First-principles data

With GGA-PBEsol, we obtain for zirconium iron arsenide (ZrFe4As2) in P4_2/mnm, tetragonal a formation enthalpy of -0.45 eV per atom.

Calculations on vanadium iron hydride (V3Fe3H) in P4/mmm, tetragonal with r²SCAN yield a magnetic moment per atom of 0.83 μB per atom.

With WC, we obtain for rock-salt hafnium monocarbide in Fm-3m, cubic a V/N of 12.3 Å3/atom.

With r²SCAN, we obtain for Cu3Au-type HfPt3 a theoretical band-gap energy of 0.00 eV.

Calculations on manganese thorium fluoride (MnThF6) in Cmmm, orthorhombic with r²SCAN yield a V/N of 12.0 Å3/atom.

With GGA-PBEsol, we obtain for Ti2CSn in P6_3/mmc, hexagonal (in the unit cell of Ti2CGe) an average distance from each atom to its closest neighbor of 2.244 angstrom and a mean Sn-site bond distance (CN = 12) of 2.912 angstrom.

Calculations on CsKYTaO5 in P4/n, tetragonal with r²SCAN yield a mass density of 5.63 g/cc and a cohesive energy E_c of 6.02 eV per atom.

Calculations on intermetallic TaAlRu2 in P4/mmm, tetragonal with r²SCAN+rVV10 yield a V/N of 14.5 Å3/atom.

With GGA-PBEsol, we obtain for vanadium molybdenum nitride (VMo3N4) in P-6m2, hexagonal a DOS within ~0.2 eV of E_F of 0.465 states/eV per atom, a G_VRH of 213.2 GPa, a Young's modulus (Voigt–Reuss–Hill average) of 537.4 GPa, a single-crystal elastic constant C11 of 666.8 GPa, a single-crystal elastic constant C12 of 186.0 GPa and a single-crystal elastic constant C13 of 214.1 GPa.

With GGA-PBEsol, we obtain for antifluorite dilithium telluride (-1.2% [111] uniaxial strain) a Hill-averaged Poisson ratio of 0.224, a longitudinal wave speed c_L in a polycrystal of 3.885 km/s, a S-wave velocity of the polycrystalline material of 2.317 km/s and a Debye temperature from elastic constants of 271.8 K.

Calculations on barium palladium bismuth sulfide (Ba3Pd2Bi2S) in Cmcm, orthorhombic with r²SCAN yield a degree of current spin polarization (negative when minority-spin dominated) of 0.0 %, a lowest plasma frequency ω_p along any direction of 1.18 eV, a largest principal value of the plasma frequency tensor of 2.81 eV, a ρλ of 47.0 10⁻¹⁶ Ω m², a (ρλ)_min (best transport axis) of 29.2 10⁻¹⁶ Ω m² and a resistivity × electron MFP, worst axis of 105.5 10⁻¹⁶ Ω m².

With r²SCAN+rVV10, we obtain for tantalum tungsten telluride (Ta4WTe2) in I4/mmm, tetragonal a formation enthalpy of -0.19 eV per atom.

Calculations on intermetallic VRuRhZn in P4/nmm, tetragonal with PBEsol, at 300 K with vibrations yield a finite-temperature volume V at 300 K (DFT-PBEsol, vibrations included) of 13.19 Å3/atom.

Measurements on BaGeF6 (R-3m) find a density of 4.56 g/cm³. Calculations on barium fluorogermanate in R-3m, rhombohedral with r²SCAN yield a mass density of 4.84 g/cc and an energy relative to competing phases of -127 meV atom⁻¹.

Experimentally, GaP (F-43m) has a band gap of 2.26 eV (zinc blende, indirect). With GGA-PBE, we obtain for zinc-blende GaP in F-43m a theoretical band-gap energy of 1.58 eV.

In experiments on Sr2InTaO6 (P21/c), the band gap is 3.84 eV (powder, diffuse reflectance). Calculations on Sr2InTaO6 in C2/m with HSE06 yield a theoretical min. direct gap of 5.77 eV, a mass density of 7.03 g/cc and an energy relative to competing phases of -36 meV atom⁻¹.

Calculations on titanium iron ruthenium silicide (Ti3Fe4Ru2Si3) in I4/mmm, tetragonal (temperature: 300) with Boltzmann equation in r²SCAN yield a Tr(κ_L)/3 at 300 K from DFT (r2SCAN) and the Boltzmann transport equation of 31.77 W/(m·K).

With r²SCAN, we obtain for magnesium aluminum germanide (MgAl2Ge2) in P-3m1, trigonal a formation enthalpy of -0.13 eV per atom.

Experiment gives CaSi2 (R-3m) a = 3.856, c = 30.643 Å (6R polytype, hexagonal setting, powder X-ray diffraction with LaB6 standard). With r²SCAN, we obtain for tr6-calcium disilicide a lattice constant a of 3.871 angstrom and a unit-cell edge length c of 30.27 angstrom.

With r²SCAN+rVV10 with independent particles and HSE06's gap, where absorption reaches 1 per μm, we obtain for chalcopyrite silver gallium ditelluride (gap: HSE06, wavelength: 589, thickness: 500) a photon energy at which the absorption coefficient reaches 1 μm⁻¹ of 1.40 eV.

With GGA-PBE, we obtain for intermetallic HfIr in Cmcm, orthorhombic a mass density of 17.01 g/cc, an energy relative to competing phases of 48 meV atom⁻¹, a cohesive energy E_c of 7.77 eV per atom and a Fermi-level density of states of 0.55 per eV per atom.

Calculations on a two-dimensional crystal of NbWN2I2 in Cm, monoclinic (thickness 1 layer) with PBE+D3(BJ) (remark: doubtful: the cells may differ in a second way, such as a distortion that only some of them made, so their differences needn't come from the stated change) yield a cleaving energy of 0.13 J/m².

Calculations on Cu2AlBS4 in Pmn2_1, orthorhombic with HSE06 yield a theoretical band-gap energy of 2.73 eV.

Calculations on K7Na3Cl10 in R-3m with r²SCAN yield a static dielectric constant ε_0 of 5.2.

With r²SCAN, we obtain for CsCl-type ScCd a bulk resistivity at room temperature of 18.4 uOhm cm.

Experimentally, AlH3 (R-3c) has an optical gap of 3.72 eV (powder, UV-vis diffuse reflectance absorption edge). Calculations on aluminium hydride in R-3c, rhombohedral with GGA-PBE yield a theoretical minimum vertical band gap of 2.161 eV.

With GGA-PBEsol, we obtain for L21 NbNi2Al (remark: without LO-TO splitting) a highest-frequency Γ mode without LO–TO splitting of 305 cm^-1.

Calculations on rhodium monohydride in Fm-3m, cubic with r²SCAN yield a mass density of 10.63 g/cc, an energy relative to competing phases of 68 meV atom⁻¹, a cohesive energy E_c of 3.84 eV per atom and a Fermi-level density of states of 0.50 per eV per atom.

Calculations on sodium aluminum silicide (NaAlSi) in P4/nmm, tetragonal (biaxial ε_∥ = -2%, (001) plane) with GGA-PBEsol (remark: doubtful) yield a c-axis resistivity scaling figure of merit (ρ_0λ) of 457.2 10⁻¹⁶ Ω m².

Calculations on CsCl-type PdCu (+2% [110] uniaxial strain) with MACE-MPA-0 (machine-learned potential) (remark: without LO-TO splitting) yield a highest-frequency Γ mode without LO–TO splitting of 202 cm^-1.

Calculations on CaGa2Se2S2 in Cccm with r²SCAN yield a mass density of 3.98 g/cc and a cohesive energy E_c of 3.90 eV per atom.

With r²SCAN, we obtain for intermetallic YNb4TcRu4 in P4/m, tetragonal a magnetic moment per atom of 0.00 μB per atom.